First-principles data

La2NiCoO6 (R-3) by r²SCAN+U → cell volume per atom 11.4 Å^3/atom
Zr2NCl2 (P-3m1) by r²SCAN+rVV10 → cell volume per atom 17.9 Å^3/atom
ytterbium trialuminide (YbAl3) (Pm-3m) by r²SCAN → cell volume per atom 18.5 Å^3/atom
AgAlSiS4 (I-4) by r²SCAN → cell volume per atom 21.4 Å^3/atom
AcPt3 (Pm-3m) by r²SCAN → cell volume per atom 19.9 Å^3/atom
IrPtP (F-43m) by r²SCAN+rVV10 → cell volume per atom 14.6 Å^3/atom
zinc-blende AlP (F-43m), -1% uniaxial strain along [111] by GFN1-xTB (tight binding) → cell volume per atom 21.4 Å^3/atom
zinc telluride (ZnTe) by LDA → cell volume per atom 27.1 Å^3/atom; vs experiment: volume = 28.08 Å³/atom (diffraction)